r2SCAN meta-GGA predicts that the (010) LaAg2F6 surface (C2/m) (terminated by LaAg2F6 over LaAg2F6) has an outer atoms move out from slab middle (Ag) of 0.04 Å and an outer atoms move out from slab middle (La) of -0.23 Å.

r²SCAN with HSE06 band edges gives V_F in KSrF3 (Pmmn) (2b site (0.25, 0.75, 0.09)) (remark: By its imaginary polar vibration the perfect crystal would distort at 0 K, and these numbers are for the undistorted form) an emission width at 300 K (hole capture at charge 0) of 0.69 eV.

r²SCAN+D3(BJ)-ATM+SOC gives IrCuS4 (P2/m) an energy of formation of -0.4 eV/atom.

r²SCAN+SOC gives conduction electrons in BaMg2Hf2O7 (I4/mmm) a Seebeck coefficient at 900 K (doping 1e+18 per cm³) of -681 μV/K, a Seebeck coefficient at 900 K (doping 1e+19 per cm³) of -483 μV/K, a Seebeck coefficient at 900 K (doping 1e+20 per cm³) of -289 μV/K and a Seebeck coefficient at 900 K (doping 1e+21 per cm³) of -131 μV/K.

r²SCAN+rVV10 gives C16H19ClFN (P-1) a distance to the next valence band of 0.00 eV.

r2SCAN meta-GGA predicts that Y2Rh3IrP4 (P-4m2) has a field gradient Vzz (Y) of 0.46 ×10²¹ V/m².

r²SCAN+rVV10 predicts that CaYb(CN2)I2 (Cm) has an energy above hull of 23 meV/atom, a cohesive energy of 4.87 eV/atom, a density of 4.80 g/cm³ and a formation energy with spin-orbit coupling of -1.322 eV/atom.

HSE06 hybrid DFT predicts that lanthanum fluoride molybdate (P21/c) has a computed band gap of 5.5 eV.

HSE06 hybrid DFT gives the (001) orthorhombic SrNbO3 surface (11.3 Å thick layer) (remark: doubtful: it includes the strain energy of another functional's geometry) a surface energy of 1.3 J/m2.

r2SCAN meta-GGA predicts that VNiIr (Cm) has a bulk modulus of 273 GPa.

r2SCAN meta-GGA gives Ca3Ag4 (R-3) a colour CIELAB (L*) of 89, a colour CIELAB (a*) of 0.00, a colour CIELAB (b*) of 4 and a colour CIELAB (C*) of 4.

r2SCAN meta-GGA gives the (11-20) Ti4SnC2Se surface (P-6m2) (6.4 Å thick layer) a density of states within about 0.2 eV of the Fermi level of 0.616 states/eV per atom.

r2SCAN meta-GGA gives AgAuAl (Cmcm) a shear modulus of 28.4 GPa, a Young's modulus of 77.9 GPa, a Poisson ratio of 0.37, a density of 11 g/cm³, a hydrostatic bulk modulus of 98.5 GPa and a universal anisotropy index of 3.1.

r2SCAN meta-GGA gives SrZn2GaSn (I4mm) a states at the Fermi level per eV per atom of its element (Sr 4d) of 0.27, a states at the Fermi level per eV per atom of its element (Zn 3d) of 0.009, a states at the Fermi level per eV per atom of its element (Ga 4s) of 0.024, a states at the Fermi level per eV per atom of its element (Ga 4p) of 0.33, a states at the Fermi level per eV per atom of its element (Sn 5s) of 0.018 and a states at the Fermi level per eV per atom of its element (Sn 5p) of 0.31.

r²SCAN+SOC predicts that Ru2FeAl (P4/mmm) has a magnetic anisotropy constant of 2.33 MJ/m³ and a magnetic anisotropy energy of 0.76 meV per magnetic atom.

When Eu2Ge (Pnma) is measured, the volume is 31.35 Å³/atom (diffraction). r2SCAN meta-GGA predicts that Eu2Ge (Pnma) has a volume of 30 Å³/atom.

r²SCAN+rVV10 predicts that C12H8N2O6S (Pmn21) has a mean electron mass of 4.20 m_e.

r2SCAN meta-GGA predicts that TaNi2Ir (P4/mmm) has a mean Bader charge (Ta) of 1.53 e, a mean Bader charge (Ni) of -0.21 e and a mean Bader charge (Ir) of -1.11 e.

r2SCAN meta-GGA gives Pd_Ge^{0} in PtPd4InGe (P4/mmm) (28-atom host supercell) a density of states within about 0.4 eV of the Fermi level of 0.620 states/eV per atom.

r2SCAN meta-GGA predicts that YIr2CuB (P4/mmm) has an energy of formation of -0.6 eV/atom.

r²SCAN+rVV10 with HSE06 band edges gives Rb_i in RbYS2 (R-3m) (at the chemical potential limit most favorable to the defect) a formation energy with Fermi level in mid gap of 1.56 eV.

r2SCAN meta-GGA gives Hf2TiPd4As4 (Pm) an elastic constant (C44) of 53.9 GPa, an elastic constant (C55) of 52.3 GPa, an elastic constant (C66) of 69.8 GPa, an elastic constant (C15) of 0.7 GPa, an elastic constant (C25) of 2.0 GPa and an elastic constant (C35) of 5.9 GPa.

r2SCAN meta-GGA gives CaVMnP2 (I-4m2) (remark: doubtful: it relaxed to a cell whose proportions differ from the given one's by over 8%) a volume of 18 Å³/atom.

In the lab, MgV2O6 (C2/m) shows a formation enthalpy of -2208.3 kJ/mol (298 K). r2SCAN meta-GGA gives brannerite-type magnesium metavanadate (C2/m) an energy of formation of -2.7 eV/atom.

HSE06 hybrid DFT gives zirconyl sulfate (Pnma) a computed least direct gap of 5.38 eV and a computed band gap with spin-orbit coupling of 5.38 eV.

SevenNet-l3i5 (machine-learned potential) predicts that YInTe2 (R-3m) has a lowest optical phonon at the zone centre (negative if imaginary) of 40.21 cm⁻¹.

r2SCAN meta-GGA gives ZnScCrS4 (Imma) a rms displacement along one axis at 0 K (Zn) of 0.046 Å, a rms displacement along one axis at 0 K (Sc) of 0.047 Å, a rms displacement along one axis at 0 K (Cr) of 0.042 Å and a rms displacement along one axis at 0 K (S) of 0.049 Å.

r2SCAN meta-GGA gives SrAg2O4 (I41/a) a mean on site force constant (Ag) of 389 N/m, a mean on site force constant (Sr) of 106 N/m and a mean on site force constant (O) of 189 N/m.

r2SCAN meta-GGA predicts that a-Ti54Ni46 (remark: a learned potential made the glass; some cells are partly ordered) has a density of 6.35 g/cm³.

r²SCAN+rVV10 predicts that SrHf(BO3)2 (R-3) has an energy of formation of -3.2 eV/atom.

r²SCAN+rVV10 gives BeSnSb2 (I-42d) (T = 300 K) a lattice thermal conductivity (a) of 21 W/(m K), a lattice thermal conductivity (b) of 21 W/(m K) and a lattice thermal conductivity (c) of 18 W/(m K).

r²SCAN+U predicts that BiFe2SnO6 (P1) has a computed band gap of 1.1 eV.